First-principles data

DFT (PBEsol) predicts that Sr2Cu3InGe4 (space group P-4m2) has an electronic density of states near the Fermi level (within about 0.4 eV) of 0.312 states/eV per atom.
rVV10 gives In2PbCl2Br2 (space group C2/m) a minimum optical phonon frequency ω_min at the Γ point (imaginary modes negative) of 23.25 cm^-1.
r²SCAN with HSE06 band edges predicts that a Eu atom occupying an Ag lattice site in BaAgScS3 (space group Pnma) (in the growth that favours it most) (remark: further charges may be stable) has a formation energy with the Fermi level at midgap of 2.96 eV.
DFT (r2SCAN) gives strontium nitride hydride (Sr2NH) (space group Fd-3m) an electric field gradient V_zz at Sr of 5.69 ×10²¹ V/m², a η of the EFG at Sr of 0.00, a magnitude of C_Q(Sr) of 42.0 MHz, a max. NQR freq. (Sr) of 7.00 MHz, an electric field gradient V_zz at N of -0.70 ×10²¹ V/m² and a η of the EFG at N of 0.00.
r²SCANh predicts that pyrochlore holmium stannate has a high-frequency dielectric constant ε_∞ of 3.84, a minimum optical phonon frequency at q = 0 of 60 cm^-1 and a top of the phonon spectrum at Γ with the LO–TO correction applied of 771 cm^-1.
r²SCAN with HSE06 band edges predicts that a N atom occupying an O lattice site in CaAlTaO5 (space group C2/c) (site 4e at 0 0.07 0.25, in the growth that favours it most) (remark: further charges may be stable) has a formation energy with the Fermi level at midgap of 1.85 eV.
r²SCAN+rVV10 gives mercuric iodate (Hg(IO3)2) (space group P21) (remark: without LO-TO splitting) a highest phonon wavenumber at q = 0 (without LO–TO splitting) of 790 cm^-1.
r²SCAN+rVV10 gives Mo3Te4(10-11) with a Pt(111) overlayer a work of separation W_sep of 1.81 J m⁻², a d_min (film–substrate) of 2.51 Å and a CPD of 0.784 eV.
DFT (r2SCAN) gives Sc2FeC2 (space group C2/m) an E_f of -0.45 eV per atom.
r²SCAN+rVV10 predicts that PbCd3SeTe3 (space group Pmm2) has a cell volume per atom of 35.7 Å³ per atom.
vdW-DF3-opt2 gives B1 rubidium chloride (remark: without LO-TO splitting) a highest phonon wavenumber at q = 0 (without LO–TO splitting) of 125 cm^-1. Experiment gives RbCl (Fm-3m) a highest zone-centre phonon of 118 cm⁻¹ (film, far-infrared transmission).
r²SCAN and r²SCAN+rVV10 gives 3R-MoSeS (space group R3m) (remark: signs depend on the cell's orientation) an electro-optical coefficient r33 of -3.56 pm/V, an electro-optical coefficient r22 of 0.14 pm/V, an electro-optical coefficient r13 of -0.04 pm/V and an electro-optical coefficient r51 of -0.01 pm/V.
DFT (r2SCAN) gives the (20-1) surface plane of Sr2Al (space group C2/m) (top layer Sr, then Sr) an outward shift δz of outer Sr atoms with respect to mid-slab of -0.30 Å.
r²SCAN+rVV10 predicts that TiRuSi2Se6 (space group R3) has an E_f of -0.65 eV per atom.
DFT (r2SCAN) gives gallium impurity on the Si site at a graded Si(001)/SiO2 interface (1.69×10¹⁴ per cm²) (remark: energies inside the insulator are largely the cost of charging the slab; an idealized interface; this method failed its lab check) an E(Si site, bulk SiO2) − E(main interface site) of 4.78 eV.
r²SCAN and HSE06 gives alpha-copper(II) orthovanadate (space group P-1) a vibrational frequency with the highest IR intensity of 706 cm^-1, an integrated molar absorption coefficient of the strongest IR band of 3291 km/mol, an IR intensity summed over all modes of 10711 km/mol and a highest polar LO phonon frequency of 986 cm^-1.